Computed values

orthorhombic Sn2CP4 (space group Aea2) by hybrid DFT (HSE06) (remark: doubtful: it includes the strain energy of another functional's geometry) -> formation energy from the elements 0.43 eV/atom
K5Zr2F13 (space group C2/m) by DFT (r2SCAN) -> formation energy from the elements -3.63 eV/atom
orthorhombic ZnSrP (space group Pnma) by DFT (r2SCAN) -> formation energy from the elements -0.82 eV/atom
orthorhombic digallium pentatelluride (space group Cmc21) by rVV10 -> formation energy from the elements -0.21 eV/atom
tetragonal Bi4Pd3Sr2 (space group I4/mmm) by r2SCAN+rVV10 -> formation energy from the elements -0.66 eV/atom
rhombohedral AlIn2Pd4La (space group R-3m) by DFT (r2SCAN) -> formation energy from the elements -0.75 eV/atom
monoclinic Ba4Ge5Si2 (space group P2/m) by DFT (r2SCAN) -> formation energy from the elements -0.51 eV/atom
Fe11Si5 (space group Pm-3m) by optB88-vdW (remark: doubtful: it includes the strain energy of another functional's geometry) -> formation energy from the elements -0.24 eV/atom
H4SnNBr3 (space group R3) by MACE-MPA-0 (machine-learned potential) -> formation energy from the elements -0.78 eV/atom
Mg4Zn7 (space group C2/m) by DFT (r2SCAN) -> formation energy from the elements -0.15 eV/atom
cubic Ba3GeN (space group Pm-3m) by hybrid DFT (HSE06) (remark: doubtful: it includes the strain energy of another functional's geometry) -> formation energy from the elements -0.37 eV/atom
monoclinic barium iridate (space group C2/c) by DFT (r2SCAN) -> formation energy from the elements -1.79 eV/atom
tetragonal Al8Fe4Gd (space group I4/mmm) by DFT (r2SCAN) -> formation energy from the elements -0.37 eV/atom
tetragonal BaI2F8 (space group I-4) by DFT (r2SCAN) -> formation energy from the elements -2.20 eV/atom
rock-salt chromium nitride by DFT (PBE) -> formation energy from the elements -0.48 eV/atom [experiment: formation enthalpy = -29 kcal/mol (298 K)]
CaTi5O11 (space group Pnma) by DFT (r2SCAN) -> formation energy from the elements -3.36 eV/atom
cubic MoNb2Al (space group Fm-3m) by rMS-RPBEl -> formation energy from the elements -0.09 eV/atom
triclinic Al2SeSBr2 (space group P-1) by DFT (LDA) (remark: doubtful: it includes the strain energy of another functional's geometry) -> formation energy from the elements -1.16 eV/atom
orthorhombic PbSnSi (space group Imm2) by OFR2 (remark: doubtful: it includes the strain energy of another functional's geometry) -> formation energy from the elements 0.27 eV/atom
Rb2CaSnTe4 (space group I-42m) by r2SCAN+rVV10 -> formation energy from the elements -1.09 eV/atom
monoclinic molybdenum ditelluride (space group C2/m) by rVV10 -> formation energy from the elements -0.17 eV/atom [experiment: MoTe2 (P21/m): formation enthalpy = -84 kJ/mol (powder, 298.15 K, quoted from O'Hare and Hope)]
Mg16Ti7SnO32 (space group C2) by r2SCANh -> formation energy from the elements -3.10 eV/atom
tetragonal Sn4AlZn3Ba2 (space group P-4m2) by DFT (r2SCAN) -> formation energy from the elements -0.45 eV/atom
orthorhombic NbTaPb2O7 (space group Amm2) by DFT (PBEsol) -> formation energy from the elements -2.30 eV/atom